First-principles data

With HSE12s+SOC, we obtain for Nb₂TiSnS₈ (#2) a calculated band gap of 0.00 eV.
Calculations on C12H8CuIN4 (P-1) with hybrid DFT (HSE06) yield a calculated band gap of 2.33 eV.
Calculations on LaCd₂SiN (#63) with hybrid DFT (HSE06) yield a calculated band gap of 0.00 eV.
With DFT (r2SCAN), we obtain for Na₃Cr₂PuS₆ (#12) a calculated band gap of 0.36 eV.
Calculations on X2-erbium monosilicate with hybrid DFT (HSE06) (remark: 4f levels left out) yield a calculated band gap of 6.45 eV.
With DFT (r2SCAN), we obtain for CuInSn₂O₆ (#146) (+2% strain along [112̄0], no Poisson relaxation) a calculated band gap of 0.00 eV.
Calculations on rhodochrosite (MnCO3) (R-3c) with r²SCAN+rVV10 yield a calculated band gap of 3.37 eV.
With hybrid DFT (HSE06), we obtain for silver(III) oxide (#43) a calculated band gap of 1.75 eV.
With hybrid DFT (HSE06), we obtain for Fr₂ZnCdI₆ (#164) a calculated band gap of 2.94 eV.
Calculations on Ir₂CoRuSi₂ (#156) with r²SCAN-L yield a calculated band gap of 0.00 eV.
With hybrid DFT (HSE06), we obtain for Ni₂RhAl (#123) (with the lattice vectors of Pt₂RhAl) a calculated band gap of 0.00 eV.
Calculations on tetragonal lanthanum vanadate with DFT (r2SCAN) yield a calculated band gap of 3.45 eV. Experiment gives LaVO4 (monoclinic monazite, P21/c) a band gap of 3.5 eV (powder).
Calculations on α-TeO2 (P41212) with hybrid DFT (HSE06) yield a calculated band gap of 4.16 eV. As measured, TeO2 (P41212) has an optical gap of 3.75 eV (α).
With hybrid DFT (HSE06), we obtain for CuFe₂(PO₄)₃ (#167) a calculated band gap of 1.09 eV.
With WC, we obtain for Ti₃Pt₃Ge₂Pb (#119) a calculated band gap of 0.84 eV.
Calculations on lithium hexachloroniobate (#148) with hybrid DFT (HSE06) yield a calculated band gap of 3.13 eV.
Calculations on LaYNiPd (#38) with DFT (r2SCAN) yield a calculated band gap of 0.00 eV.
With hybrid DFT (HSE06), we obtain for WMo₂Pt (#131) a calculated band gap of 0.00 eV.
With PBEsol+SOC, we obtain for LaNi₂Ga (#194) a calculated band gap of 0.00 eV.
With DFT (r2SCAN), we obtain for Pd₂Cu₇ (#162) a calculated band gap of 0.00 eV.
With hybrid DFT (HSE06), we obtain for RaPuO₄(OH)·H₂O (#2) a calculated band gap of 3.64 eV.
Calculations on NaLiO (P4/nmm) with hybrid DFT (HSE06) yield a calculated band gap of 5.10 eV.
Calculations on HgSiTe (#156) with hybrid DFT (HSE06) yield a calculated band gap of 0.00 eV.
Calculations on SrTiNiAs₂ (#119) with hybrid DFT (HSE06) yield a calculated band gap of 0.48 eV.
With DFT (PBEsol), we obtain for Pb2MgSSe2 (Imm2) a calculated band gap of 0.41 eV.
With DFT (r2SCAN), we obtain for SrCa₂S₃ (#71) a calculated band gap of 2.84 eV.
With hybrid DFT (HSE06), we obtain for Mg₂PbSnS₄ (#10) a calculated band gap of 1.10 eV.
With r²SCAN+U, we obtain for Li₄CuMn₃(PO₄)₄ (#6) a calculated band gap of 0.55 eV.
With hybrid DFT (HSE06), we obtain for LiHgPS₄ (#82) a calculated band gap of 3.35 eV.
With hybrid DFT (HSE06), we obtain for PbLu₂O₄ (#63) a calculated band gap of 3.56 eV.
With hybrid DFT (HSE06), we obtain for CuNiMnO₄ (#74) a calculated band gap of 1.16 eV.
Calculations on SnSiS₂Se₂ (#5) with hybrid DFT (HSE06) yield a calculated band gap of 2.82 eV.